Simulation summary

When ZrSnSe3 (orthorhombic needle-like phase, Pnma) is measured, the band gap is 1.0 eV (single crystal, 300 K, spectroscopic ellipsometry). HSE06+D3 gives the zirconium tin selenide ZrSnSe3 (space group R-3, no. 148) a computed E_g^dir of 1.03 eV and a crystallographic density D_x of 5.61 g/cc. PBE+rVV10L gives the indium phosphide InP3 (space group R-3m, no. 166) a N(E) within ~0.2 eV of E_F of 0.130 states/eV per atom. DFT-PBEsol gives the magnesium mercury sulfide MgHgS2 (space group P-4m2, no. 115) (-2% biaxial strain parallel to (001)) (remark: without LO-TO splitting) a highest-frequency Γ mode without LO–TO splitting of 349 cm⁻¹. DFT-r2SCAN predicts that the ytterbium zinc phosphide YbZn2P2 (space group P-3m1, no. 164) has a computed E_g of 0.00 eV. r²SCAN+rVV10 gives TaOF3 (space group Cmcm, no. 63) a crystallographic density D_x of 5.34 g/cc and a cohesive energy E_c of 6.13 eV/atom. DFT-r2SCAN gives the cesium calcium cobalt arsenide CsCaCo4As4 (space group P4/mmm, no. 123) a B_0 of 54 GPa. PET-OMat-S (machine-learned potential) gives intermetallic LiAg2 (space group P-3m1, no. 164) a mean atomic volume of 16.9 Å³/atom. AFQMC on cohesion (against r²SCAN) predicts that the lithium strontium arsenide Li4SrAs2 (space group R-3m, no. 166) has an AFQMC correction to the cohesive energy of 0.03 eV/atom.